The (001) facet of ZrInSn (space group Cmcm, #63) (t_film = 10.4 Å) was studied in r²SCAN+SOC (remark: doubtful: it includes the strain energy of another functional's geometry), where its surface energy σ equals 1.16 J/m^2.

trimanganese tetroxide (Mn3O4) (space group I4_1/a, #88) was studied in r²SCAN+U, where its energy offset ΔE to the next same-spin valence band equals 0.02 eV.

Within r²SCAN, corrected for spin-orbit coupling, PtCu3 (space group Pm-3m) is found to have a formation energy of -0.15 eV atom⁻¹. As measured, it has a formation enthalpy of -43.2 kJ/mol.

the interface of β-(AlxGa1−x)2O3 (x = 0.125) with β-(AlxGa1−x)2O3 (x = 0.375) (substrate: β-Al0.75Ga1.25O3(−201)) was studied in a dielectric-dependent hybrid + SOC (remark: this method failed a lab check: barrier for holes), where its valence band offset (β-Al0.25Ga1.75O3 relative to β-Al0.75Ga1.25O3) equals 0.117 eV.

Within r²SCAN+U+rVV10, C2H9MnNO7P2 (space group Cc, #9) is found to have a magnetization M of 0.00 μB/atom.

A neutral N-site vacancy (V(N)) in La3Ge6N11 (space group P4bm, #100) (Wyckoff position 2b (0.5, 0, 0.11), in the N-rich limit) was studied in r²SCAN, where its energy of formation equals 1.63 eV.

Within HSE, 8H-carborundum is found to have an ε_inf of 6.44, a refr. index of 2.54, a double refraction of 0.027, a reflectance in the transparent region below the gap of 0.189 and an α_el of 3.18 Å³ per formula unit. As measured, SiC (8-layer polytype, P63mc) has a size of the birefringence of 0.0377 (doped, at 584 nm, interference fringes in a prism). As measured, SiC (phase not stated) has an electronic permittivity of 6.7 (approximate) and a refractive index of 2.68 (average index).

The (11-20) facet of MgZnIn (space group P-6m2, #187) (t_film = 9.3 Å) was studied in GGA-PBEsol (remark: doubtful), where its DOS within ~0.2 eV of E_F equals 0.485 states/eV per atom.

The (100) facet of BaCa2(CO3)2F2 (space group Cmcm, #63) (terminated by half a plane of BaF2 over CaO, from the bulk band edges) was studied in HSE, where its surface IP equals 6.68 eV.

Within r²SCAN, W4BeB3 (space group Pmm2) is found to have a reflectivity for light of wavelength 450 nm of 50 %, a reflectivity for light of wavelength 550 nm of 51 %, a reflectivity for light of wavelength 633 nm of 58 % and a reflectivity for light of wavelength 650 nm of 60 %.

Within r²SCAN+rVV10 shifted to the HSE06 gap, K3LaU2Se6 (space group C2/m, #12) is found to have a theoretical energy difference ΔE (absorption onset minus band gap) of 0.00 eV, a photon energy at which the direct absorption coefficient reaches 10 μm⁻¹ of 1.45 eV, a direct optical absorption coefficient α at λ = 589 nm of 17 per μm and an ideal solar cell efficiency η (thickness L = 0.5 μm, direct absorption) of 32.5 %.

The (001) facet of Co5Ge (space group P4/mmm, #123) was studied in r²SCAN, where its surface energy σ equals 1.77 J/m^2.